Simulation summary

formula & symmetry & case & functional & remark & result & observed \\
\hline
tetragonal CrRh6Al & P4/mmm & - & r2SCAN & - & nearest-neighbour spacing d(Rh–Rh) 2.65 Å; shortest Cr–Rh bond length 2.66 Å; shortest Rh–Al bond length 2.68 Å & - \\
monoclinic C10H8N2 & P21/c & ε_[001] = +1%, uniaxial & r²SCAN+D3(BJ) & doubtful & harmonic mean of the directional hole effective masses 3.758 m0 & - \\
tetragonal MnFe8(0 0 1) & I4/mmm & - & r2SCAN & - & surface energy σ 2.31 J m-2 & - \\
monoclinic PbZnUO5 & C2/c & - & r²SCAN shifted to the HSE06 gap & - & refractive index at 10° from [001] at a wavelength of 589 nm 2.10; real part of the refractive index for E ∥ b at 589 nm 2.19; principal refractive index at 589 nm (axis close to the bc-plane normal) 2.25 & - \\
NaGeTaO5 & C2/c & - & r²SCAN+rVV10 & - & volume 12.6 Å³/atom & volume 12.84 Å³/atom (diffraction) \\
SnSi3 & Imm2 & +1.6% uniaxial strain along [001] & CHGNet 0.3.0 (machine-learned potential) & - & wavenumber of the lowest-lying optical phonon at the Brillouin zone centre (negative if imaginary) 33.06 cm-1 & - \\
Pr6Dy9H4O15F11 & Cm & Ca on Dy's site & the study of a defect (r²SCAN, against HSE06's band edges) & - & formation energy of the dopant with the Fermi level at midgap 1.00 eV & - \\
rhombohedral KIF6 & R-3 & - & r²SCAN+SOC & - & r2SCAN Eg w/ SOC 3.85 eV & - \\
hexagonal Ca2Rh12Si7 & P-6 & - & r2SCAN & - & unscreened Drude plasma energy 2.00 eV; minimum Drude plasma frequency over polarization directions 1.79 eV; lowest bulk plasmon energy 18.72 eV; plasmonic quality factor −ε1/ε2 at 633 nm 0.05; solar absorptivity of the opaque material 41 %; light transmittance τv of a 10 nm layer 23 % & - \\
GaMoO3 & C2/c & - & r²SCAN+U & without LO-TO splitting & top zone-centre optical mode 798 cm-1 & - \\
BaMg5Bi4 & P-3m1 & Mg vacancy, site 1b at 0 0 0.5 & HSE06 & - & (0/−) thermodynamic transition level above the valence band edge 0.00 eV; (0/−) thermodynamic transition level below the conduction band edge 0.59 eV; (−/2−) thermodynamic transition level above the valence band edge 0.03 eV; (−/2−) thermodynamic transition level below the conduction band edge 0.56 eV & - \\
rhombohedral EuNb6Cl18 & R-3 & - & r²SCAN+rVV10 & - & magnetisation μ0M 0.007 T; spin polarization at EF 39 % & - \\
monoclinic Ca3TeO6 & P21/c & - & Boltzmann equation in r²SCAN & - & relative coherence contribution to the lattice thermal conductivity at 300 K (BTE, r2SCAN) 15.97 %; max/min LTC anisotropy at 300 K (DFT-r2SCAN + BTE) 1.09; minimum principal component of κph(300 K) from the BTE at the r²SCAN level 3.17 W/m·K; mean fractional phonon linewidth ⟨Γ/ω⟩ at T = 300 K from r²SCAN 2.9 %; orientation-averaged phonon thermal conductivity at 300 K from r²SCAN Boltzmann transport calculations 3.35 W/m·K & - \\
GaAs & - & V_{As}-Te_{As} complex & HSE06 & the host may rearrange around Te_As–v_As(0); Te_As–v_As can rearrange into a lower defect; shallow levels aren't counted & lowest stable charge state 0 e & - \\
tetragonal Ag3Cu4F12 & I4/mmm & - & r2SCAN & - & logarithmic derivative of the magnetic moment with respect to volume -0.05; B 91.5 GPa & - \\
monoclinic Y2In2Se5S & Cm & ε_[001] = -1.5%, uniaxial & r²SCAN+D3(BJ)-ATM & - & volume 28.1 Å³/atom & - \\
orthorhombic La3Rh3Si2 & Pnma & - & r2SCAN & - & Vzz(Si) -1.98 ×10²¹ V/m²; EFG asymmetry parameter η at the Si site 0.75 & - \\
orthorhombic YZnGa2 & Cmcm & - & r2SCAN & - & Vzz(Y) 3.50 ×10²¹ V/m²; EFG asymmetry parameter η at the Y site 0.45; Vzz(Zn) -1.36 ×10²¹ V/m²; EFG asymmetry parameter η at the Zn site 0.63; absolute value of the nuclear quadrupole coupling constant of zinc 4.02 MHz; highest Zn NQR frequency 1.13 MHz & - \\
β-Ga2Se3 & Cc & Si on Ga's site, site 4a at 0 0.09 0, in the growth that favours it most & r²SCAN with HSE06 band edges & further charges may be stable & midgap formation energy 0.61 eV & - \\
cubic BaTiO3 & Pm-3m & - & HSE06 & - & theoretical band-gap energy 3.22 eV & band gap 3.41 eV (thermal gap from high-temperature equilibrium conductivity (above 600 C), conductivity minimum vs PO2) \\
tetragonal TaNbPd2 & P4mm & in the unit cell of TaVPd2 & HSE06 & - & wavenumber of the lowest-lying optical phonon at the Brillouin zone centre (negative if imaginary) 155.9 cm-1 & - \\
NaCu2Ag3Cl6 & C2 & - & PET-OMat-S (machine-learned potential) & doubtful: the cell and its end members may not have kept one structure & mixing energy relative to CuAgCl2 and NaAgCl2 in the P-4m2 structure -1.697 meV per atom & - \\
orthorhombic Mn3O4 & Pbcm & - & HSE06 & - & ε_inf 5.70; RI 2.39; optical birefringence 0.155; sub-bandgap reflectance 0.168; αel 10.4 Å³ per formula unit & Mn3O4 (hausmannite, I41/amd): size of the birefringence 0.31 (at 589 nm); Mn3O4 (tetragonal, I41/amd): refractive index 2.46 (293 K) \\
orthorhombic TlBi3O4Cl2 & Amm2 & - & r²SCAN+rVV10 & - & average partial charge on thallium by Bader partitioning 0.74 e; average partial charge on bismuth by Bader partitioning 1.89 e; average partial charge on oxygen by Bader partitioning -1.22 e; average partial charge on chlorine by Bader partitioning -0.76 e & - \\